Computed values

When monoclinic lanthanum nickel ruthenium oxide (La2NiRuO6) in P21/c, no. 14 is calculated with r²SCAN+U, the mean Bader charge (La) is 2.16 e, the mean Bader charge (Ni) is 1.34 e, the mean Bader charge (Ru) is 1.79 e and the mean Bader charge (O) is -1.24 e.

When orthorhombic calcium vanadium selenide (CaV2Se4) in Pnma, no. 62 is calculated with r2SCAN, the formation energy is -1.31 eV per atom.

We ran r2SCAN on hexagonal zirconium indium tin nitride (Zr4InSnN2) in P-6m2, no. 187 and found that its volume is 17.4 Å³ per atom.

When orthorhombic thallium gold sulfide (Tl2Au4S3) in Pmmn, no. 59 is calculated with r2SCAN, the energy above hull is 0.0 meV/atom, the cohesive energy is 3.28 eV/atom, the density is 9.69 g/cm³ and the formation energy with spin-orbit coupling is -0.273 eV/atom.

When Ba2In3Ga4Sn in P-4m2 is calculated with r2SCAN, the plasma frequency is 4.89 eV, the rms Fermi velocity is 9.61 ×10⁵ m/s, the resistivity times mean free path is 20.9 ×10⁻¹⁶ Ω m², the lowest plasma frequency is 2.05 eV, the highest plasma frequency is 5.81 eV and the resistivity times mean free path along best axis is 15.2 ×10⁻¹⁶ Ω m².

Experiment gives unstrained ZnSiO3 (C2/c) a volume of 11.05 Å³/atom (diffraction). When ZnSiO3 in R32 (-1.5% biaxial strain in the (0001) plane) is calculated with PBEsol, the volume is 8.7 Å³ per atom.

We ran r²SCAN with HSE06 band edges on V_K in tetragonal SrK2P4O12 in I-4, no. 82 (growth conditions giving the lowest defect formation energy) (remark: further charges may be stable) and found that its formation energy with Fermi level at valence band top (charge 0) is 1.10 eV and its formation energy with Fermi level at valence band top (charge -1) is 3.13 eV.

When ZnGa2SnN4 in Pc (temperature: 300) is calculated with Boltzmann equation in r²SCAN, the mean lattice thermal conductivity in r2SCAN at 300 K is 62.6 W/(m K), the lattice thermal conductivity in its worst direction at 300 K by the Boltzmann equation in r2SCAN is 60.50 W/(m K), the ratio of the best direction's lattice thermal conductivity to the worst's at 300 K by the Boltzmann equation in r2SCAN is 1.10, the mean width of the phonons, as a share of their frequency, at 300 K by the Boltzmann equation in r2SCAN is 0.36 % and the share of the lattice thermal conductivity that is tunnelling between modes at 300 K by the Boltzmann equation in r2SCAN is 0.21 %.

When hole carriers in pyrochlore Ta2Cd2O7 is calculated with HSE06+SOC, the Seebeck coefficient at 900 K (doping 1e+18 per cm³) is 840 μV/K, the Seebeck coefficient at 900 K (doping 1e+19 per cm³) is 642 μV/K, the Seebeck coefficient at 900 K (doping 1e+20 per cm³) is 443 μV/K and the Seebeck coefficient at 900 K (doping 1e+21 per cm³) is 244 μV/K.

We ran MACE-MPA-0+D3(BJ) (machine-learned potential) on orthorhombic BaSi2 in Pnma, no. 62 ((100) in-plane biaxial strain of +2.4%) and found that its energy relative to the unstrained cell is 7.139 meV/atom and its mean in-plane stress, positive in tension is 1.629 GPa.

We ran r2SCAN on tetragonal intermetallic UPdGa5 in P4/mmm, no. 123 and found that its formation energy is -0.46 eV per atom.

When tetragonal intermetallic Ba5Au4In in P4/mmm, no. 123 is calculated with r2SCAN (remark: metallic, and in good metals electrons carry most of the heat), the bulk over shear modulus is 2.24, the longitudinal sound speed is 2.58 km/s, the transverse sound speed is 1.36 km/s, the mean sound speed is 1.52 km/s, the Debye temperature is 141 K and the minimum lattice thermal conductivity is 0.29 W/(m K).

We ran r2SCAN on HfAuZn2 in Cmcm and found that its states at Fermi level with spin-orbit coupling is 0.57 per eV per atom.

When Cr (110) on top of SrO-terminated cubic perovskite-structured SrTiO3 (001) is calculated with r²SCAN+rVV10 with HSE06 band edges, the electron barrier is 0.32 eV.

When tetragonal barium palladium germanide (BaPd9Ge2) in I41/amd, no. 141 is calculated with r2SCAN, the volume is 17.1 Å³ per atom.

We ran r²SCAN+SOC on conduction electrons in monoclinic yttrium carbide (Y4C7) in P21/c, no. 14 (remark: The undoped crystal's own electrons and holes change the coefficient by 10 μV/K or more up to 10¹⁹ per cm³ at 300 K, up to 10¹⁹ at 600 K and up to 10²⁰ at 900 K, and the second set's often at heavier doping and lower temperature too. Those values hang on the gap, and on giving electrons and holes the same relaxation time. r2SCAN usually makes a gap too narrow. HSE06 gives these bands a gap of 0.33 eV) and found that its highest power factor over relaxation time (with a coefficient of at least 100 microvolt per K, 600 K) is 11 ×10¹⁰ W/(m K² s) and its highest power factor over relaxation time (with a coefficient of at least 100 microvolt per K, 900 K) is 22 ×10¹⁰ W/(m K² s).

We ran HSE06 on a nearest-neighbor C_O–Si_Hf pair in monoclinic HfO2 and found that its metastable transition level above valence band (+5/+4) is 1.08 eV, its metastable transition level below conduction band (+5/+4) is 4.60 eV, its metastable transition level above valence band (+2/+1) is 3.44 eV, its metastable transition level below conduction band (+2/+1) is 2.25 eV, its metastable transition level above valence band (+1/0) is 3.55 eV and its metastable transition level below conduction band (+1/0) is 2.13 eV.

We ran r2SCAN on rhombohedral tin tungsten oxide (Sn7WO16) in R-3, no. 148 and found that its formation energy is -1.76 eV per atom.

When tetragonal InCu2BSe4 (110) in I-4, no. 82 (Se-terminated, with CuIn beneath, from the bulk band edges) is calculated with r2SCAN, the surface ionization energy is 5.08 eV.

We ran r2SCAN on orthorhombic intermetallic CaMg4Ga in Pmma, no. 51 and found that its reflectance (450 nm) is 76 %, its reflectance (550 nm) is 73 %, its reflectance (633 nm) is 74 % and its reflectance (650 nm) is 73 %.

We ran HSE06+SOC on hole carriers in trigonal barium zinc oxide (BaZnO2) in P3121, no. 152 and found that its highest power factor over relaxation time (300 K) is 13 ×10¹⁰ W/(m K² s), its highest power factor over relaxation time (600 K) is 21 ×10¹⁰ W/(m K² s) and its highest power factor over relaxation time (900 K) is 23 ×10¹⁰ W/(m K² s).

When Mo_Hf in monoclinic Mo2HfO8 in C2/c, no. 15 is calculated with r²SCAN with HSE06 band edges (remark: further charges may be stable), the transition level below conduction band (+2/+1) is 1.98 eV and the transition level below conduction band (+1/0) is 1.39 eV.

When tetragonal strontium silver lead sulfide (SrAg2PbS4) in I-42m, no. 121 is calculated with PBEsol, the lowest optical phonon at the zone centre (negative if imaginary) is 53.15 cm⁻¹.

When Rh5Te8 in P-3m1 is calculated with r2SCAN, the resistivity times mean free path along worst axis is 22.5 ×10⁻¹⁶ Ω m².

We ran PBEsol on Na8SF6 in R-3 and found that its lowest optical phonon at the zone centre (negative if imaginary) is 65.52 cm⁻¹, its mean electronic relative permittivity is 2.226, its long-wavelength refractive index (mean over directions) is 1.492 and its birefringence (extraordinary less ordinary index) is 0.003.

When tetragonal intermetallic ZrAu2 in I4/mmm, no. 139 is calculated with r2SCAN, the formation energy is -0.63 eV per atom.

When the (114) surface of Mn3Co4Al in I4/mmm is calculated with RPBE, the adsorption energy of O by RPBE is -0.914 eV.

We ran r2SCAN on orthorhombic magnesium nickel silicide (Mg3Ni6Si5) in Pmmn, no. 59 and found that its electrons per atom (filled shells, Ni 3d) is 9.0, its band centre from the Fermi level (filled shells, Ni 3d) is -2.51 eV, its electrons per atom (filled shells, Si 3p) is 3.4 and its band centre from the Fermi level (filled shells, Si 3p) is -4.22 eV.

When Bi (0001) on top of rutile-structured MgF2 (101) is calculated with r²SCAN+rVV10, the spacing is 2.95 Å.

We ran r2SCAN on orthorhombic intermetallic Ir3Zn5 in Cmmm, no. 65 and found that its bulk modulus is 194 GPa.

We ran r2SCAN on the (10-10) facet of hexagonal calcium gallium arsenide (CaGa2As2) in P63/mmc, no. 194 (terminated by Ga (out of GaAs), with As (out of GaAs) and Ca beneath) and found that its surface energy is 0.74 J/m².

We ran r2SCAN on Mg2Pd2Al in Immm and found that its unscreened plasma energy of free electrons is 6.70 eV, its least unscreened plasma energy over polarisations is 4.82 eV, its lowest plasmon is 9.94 eV, its plasmonic quality −ε1/ε2 at 633 nm is 1.1 and its sunlight absorbed by an opaque piece is 30 %.